Calculated properties

r2SCAN meta-GGA predicts that FeAs4 (C2221) has a gap slope with pressure of 16.3 meV/GPa, a computed gap slope with log volume of -1.81 eV, a computed least direct gap slope with log volume of -2.02 eV and a hydrostatic bulk modulus of 111 GPa.
r²SCAN+U predicts that Na2VO(P2O7) (P4bm) has a gap slope with pressure of 1.3 meV/GPa, a computed gap slope with log volume of -0.06 eV, a computed least direct gap slope with log volume of -0.06 eV, a log moment slope with log volume of 0.15 and a hydrostatic bulk modulus of 49.6 GPa.
r2SCAN meta-GGA predicts that Pd2OCl2 (I41/amd) has a gap slope with pressure of 29.8 meV/GPa, a computed gap slope with log volume of -1.62 eV, a computed least direct gap slope with log volume of -1.53 eV and a hydrostatic bulk modulus of 54.5 GPa.
r2SCAN meta-GGA predicts that Cs2S2O8 (P21/c) has a gap slope with pressure of -2.0 meV/GPa, a computed gap slope with log volume of 0.03 eV, a computed least direct gap slope with log volume of 0.05 eV and a hydrostatic bulk modulus of 15.9 GPa.
r²SCAN+U predicts that CaVP4O12 (C2/c) has a gap slope with pressure of -44.2 meV/GPa, a computed gap slope with log volume of 2.23 eV, a computed least direct gap slope with log volume of 2.18 eV, a log moment slope with log volume of 0.00 and a hydrostatic bulk modulus of 50.4 GPa.
r2SCAN meta-GGA predicts that Ba3CaRuO6 (R-3c) has a gap slope with pressure of -7.5 meV/GPa, a computed gap slope with log volume of 0.78 eV, a computed least direct gap slope with log volume of 0.78 eV, a log moment slope with log volume of 0.08 and a hydrostatic bulk modulus of 103 GPa.
r²SCAN+rVV10 predicts that Ag2Ga2Te3Se (C2) has a gap slope with pressure of 62.9 meV/GPa, a computed gap slope with log volume of -3.25 eV, a computed least direct gap slope with log volume of -3.25 eV and a hydrostatic bulk modulus of 51.6 GPa.
r²SCAN+rVV10 gives Ag2SiTe3 (Cmc21) a gap slope with pressure of 65.2 meV/GPa, a computed gap slope with log volume of -3.11 eV, a computed least direct gap slope with log volume of -3.02 eV and a hydrostatic bulk modulus of 47.6 GPa.
r2SCAN meta-GGA gives B2SeS2 (I41md) a gap slope with pressure of -5.6 meV/GPa, a computed gap slope with log volume of 0.42 eV, a computed least direct gap slope with log volume of 0.42 eV and a hydrostatic bulk modulus of 75.8 GPa.
r2SCAN meta-GGA predicts that β-NaSn has a gap slope with pressure of -48.4 meV/GPa, a computed gap slope with log volume of 0.93 eV, a computed least direct gap slope with log volume of 1.17 eV and a hydrostatic bulk modulus of 19.3 GPa.
r²SCAN+U predicts that perovskite KCoF3 (Pm-3m) has a gap slope with pressure of -14.7 meV/GPa, a computed gap slope with log volume of 1.21 eV, a computed least direct gap slope with log volume of 1.33 eV, a log moment slope with log volume of 0.07 and a hydrostatic bulk modulus of 82.3 GPa. In the lab, KCoF3 (Pm-3m) shows a bulk modulus of 78.67 GPa (perovskite, 298 K, adiabatic, ultrasonic pulse).
r2SCAN meta-GGA gives rutile MgF2 a gap slope with pressure of 66.3 meV/GPa, a computed gap slope with log volume of -6.94 eV, a computed least direct gap slope with log volume of -6.94 eV and a hydrostatic bulk modulus of 105 GPa. In the lab, it shows a bulk modulus of 105.1 GPa (Brillouin scattering at room temperature).